How well do first-principles methods describe cubic SnTe?

Lattice constant a. Measurements give 6.313 Å (300 K), 6.298 Å (cubic) and 6.285 Å (NaCl type (B1)). Calculations give 6.598 Å with BLYP, 6.355 Å with DFT-HSE06, 6.371 Å with DFT-r2SCAN, 6.407 Å with DFT-PBE, 6.344 Å with MS2, 6.358 Å with optB86b-vdW, 6.267 Å with revPBE+D3, 6.284 Å with DFT-PBEsol, 6.351 Å with r²SCAN0, 6.37 Å with PBE0, 6.292 Å with OFR2, 6.298 Å with AM05, 6.339 Å with r²SCAN+D4 and 6.232 Å with DFT (LDA).

Entropy at 300 K. Measurements give 98.7 J/(mol K) (standard entropy, 298 K) and 101.3 J/(mol K) (standard entropy, 298 K). Calculations give 100.3 J/(K mol SnTe) with PET-OMAD-S (machine-learned potential), 98.6 J/(K mol SnTe) with DFT (LDA) and 99.88 J/(K mol SnTe) with DFT-PBEsol.

Bulk modulus. Measurements give 37.8 GPa (isotropic average of measured elastic constants), 43.5 GPa (cubic, 300 K), 42 GPa (rock-salt) and 44.7 GPa (cubic, single crystal, 150 K, from single-crystal elastic constants). Calculations give 44.04 GPa with DFT-r2SCAN, 35.3 GPa with LAK, 36.1 GPa with RPBE, 47.62 GPa with DFT-PBEsol, 48.2 GPa with RPA, on the r²SCAN+rVV10 structure, 37.75 GPa with MACE-MPA-0 (machine-learned potential), 32.4 GPa with vdW-DF2, 43.5 GPa with PBE0, 51 GPa with DFT (LDA), 43.52 GPa with PET-OMAD-S (machine-learned potential), 41.41 GPa with PW91, 40.95 GPa with DFT-PBE, 48.46 GPa with WC and 32.8 GPa with BLYP.